First-principles data

## a-(In2O3)0.6(Al2O3)0.4
r²SCAN+rVV10 results
remark: a learned potential made the glass
density: 5.531 g cm⁻³
tensile modulus: 117 GPa
⟨CN_cation⟩: 5.12
average bond length d_avg: 2.031 Å
per-atom formation energy: -2.35 eV/atom

## 6H-zinc monoselenide [P63mc, hexagonal]
r2SCAN meta-GGA results
remark: without LO-TO splitting
highest Γ-point phonon frequency: 243 1/cm
measured: ZnSe (zinc blende, F-43m): highest zone-centre phonon 205 cm⁻¹ (powder, 300 K, Raman scattering)

## barium iridium silver carbide Ba2IrAgC [P4/mmm, tetragonal]
r2SCAN meta-GGA results
electric field gradient (EFG) V_zz at carbon nuclei: -5.86 ×10²¹ V/m²
η_Q(C): 0.00

## Ti4SnGeN2 [P-6m2]
r2SCAN meta-GGA results
remark: metallic, and in good metals electrons carry most of the heat
K/G: 2.02
P-wave velocity V_P: 6.59 km/s
transverse elastic wave velocity v_t: 3.60 km/s
mean sound speed: 4.01 km/s
θ_D: 501 K
minimum lattice thermal conductivity κ_min: 1.4 W m-1 K-1

## GeSi9 [I-4, tetragonal]
r2SCAN meta-GGA results
lowest ω_opt(Γ) (< 0 if imaginary): 158.9 1/cm
average lattice thermal conductivity at 300 K: 56.43 W m-1 K-1
lattice thermal conductivity κ_⊥ (normal to c) at 300 K: 56.37 W m-1 K-1
lattice thermal conductivity in the c direction at 300 K: 56.55 W m-1 K-1
directionally averaged lattice thermal conductivity at 300 K without isotope scattering: 61.43 W m-1 K-1
measured: Si0.9Ge0.1 (alloy, Fd-3m): thermal conductivity 10 W/(m K) (323 K, approximate value, thin film)

## 3R-AgRhO2, O(1s) photoemission peak, reference: IrO2, in space group 136
r2SCAN meta-GGA results
binding energy E_B (E_VBM = 0): 529.79 eV
core-electron binding energy shift (ΔCEBE): -0.21 eV
initial-state CLS: -0.51 eV
final-state contribution to the core-level shift: 0.30 eV

## w-aluminium nitride, point defect Au_Al
DD-RSH-CAM results
(-/2-) thermodynamic transition level above the valence band edge: 3.34 eV
(-/2-) thermodynamic transition level below the conduction band edge: 3.13 eV

## Rb2PtCl6 (rubidium chloroplatinate) [Fm-3m, cubic], at 300 K
r²SCAN+rVV10 results
κ_ph: 0.93 W m-1 K-1
isotopically pure κ_ph: 0.95 W m-1 K-1
lattice contribution to the thermal conductivity with 100 nm grains: 0.82 W m-1 K-1
lattice component of thermal diffusivity: 0.63 mm²/s
C_V: 1.48 MJ/(m³ K)
heat-capacity-weighted anharmonic linewidth-to-frequency ratio in percent: 4.4

## CoPtSbO6 [P42nm, tetragonal]
r²SCAN+U results
absolute value of the nuclear quadrupole coupling constant of antimony: 76.0 MHz
max. NQR freq. (Sb): 21.3 MHz

## body-centered tetragonal In (101) on top of olivine-type BeAl2O4 (100), lattice match 3
r²SCAN+rVV10 results
remark: this method failed a lab check: work of separation
work of interfacial separation: 1.22 J/m^2

## cubic tin(IV) oxide [Pa-3, cubic]
HSE06 hybrid DFT results
calculated electronic band gap: 2.6 eV
measured: SnO2 (P42/mnm): band gap 3.6 eV (bulk)

## Mg5Au2 intermetallic [Ibam, orthorhombic]
r2SCAN meta-GGA results
B_0: 66 GPa

## Tl3AcAs2O6 [P-3m1]
r2SCAN meta-GGA results
number of 6s electrons per thallium atom in filled states: 1.8
occupied Tl 6s band center relative to the valence band maximum: -4.06 eV
number of 6p electrons per thallium atom in filled states: 0.6
occupied Tl 6p band center relative to the valence band maximum: -2.80 eV
number of 6d electrons per actinium atom in filled states: 1.3
occupied Ac 6d band center relative to the valence band maximum: -4.09 eV

## barium niobium fluoride BaNb2F12 [P1, triclinic]
r2SCAN meta-GGA results
calculated electronic band gap: 5.5 eV

## NaBN2H6 (sodium hydrazinidoborane) [P21/c, monoclinic]
r2SCAN meta-GGA results
highest phonon frequency ω_max: 3490 1/cm
mean phonon frequency: 1125 1/cm
Debye temperature from the mean phonon frequency: 2159 K
largest phonon DOS gap: 1004 1/cm
vibrational energy at 0 K: 209.3 meV per atom
specific isochoric heat capacity c_v at T = 298 K: 1.51 J/(g K)

## Zr12Co15Al32 intermetallic [P4/mmm, tetragonal], neutral point defect V_Co, Co-rich
r2SCAN meta-GGA results
formation energy: 0.2 eV

## strontium cobalt ruthenium oxide Sr2CoRuO6 [C2/m, monoclinic]
derived from the RPA on the spins' coupling (on r²SCAN+U's orbitals) results
absolute total-energy difference between ferromagnetic order and the most favorable alternative spin ordering in the random-phase approximation: 55 meV per magnetic atom

## RbNa2GeF8 [P2/m, monoclinic]
r²SCAN shifted to the HSE06 gap results
principal refractive index at 589 nm (axis inclined 3° to c): 1.35
refractive index for 589 nm light polarised parallel to the b-axis: 1.35
refractive index (589 nm, nearly ⊥ bc plane): 1.50

## ML GaSe contacted by TiS2
r²SCAN+rVV10 with HSE06 band edges results
remark: this method failed a lab check: a barrier's change between two contacts, against spectra
Schottky barrier to the conduction band: 2.39 eV
Schottky barrier to the valence band: 0.601 eV

## YAu6Zn6 intermetallic [Immm, orthorhombic]
r2SCAN meta-GGA results
real part of the relative permittivity at 633 nm: -14
ε″(633 nm): 18

## Sn2SeS [P21/m, monoclinic]
r²SCAN+rVV10 results
E_above_hull: 4 meV per atom
E_coh: 3.67 eV/atom
density: 5.59 g cm⁻³
energy of formation including the spin-orbit interaction: -0.486 eV/atom

## a-Al25Si12.5O62.5 (at.%), point defect N_i
HSE06 hybrid DFT results
remark: this method missed its lab check; a learned potential made the glass; HSE06 spreads holes too much in silica
standard deviation over sites of the vertical charge transition level above the VBM, charge +1 to 0: 0.60 eV
standard deviation over sites of the vertical charge transition level above the VBM, charge 0 to -1: 0.40 eV
standard deviation over sites of the vertical charge transition level above the VBM, charge -1 to 0: 0.36 eV

## Mg3PdPt [Cmcm]
r2SCAN meta-GGA results
absorption cross section per particle volume (C_abs/V) for a small sphere immersed in water, 400 to 700 nm: 27 μm²/μm³
absorption cross section per particle volume (C_abs/V) for a small sphere immersed in water, 700 to 1350 nm: 2.7 μm²/μm³

## sodium cerium erbium sulfide Na3CeEr2S6 [C2/m, monoclinic]
r2SCAN meta-GGA results
remark: 4f levels left out
calculated electronic band gap: 0.9 eV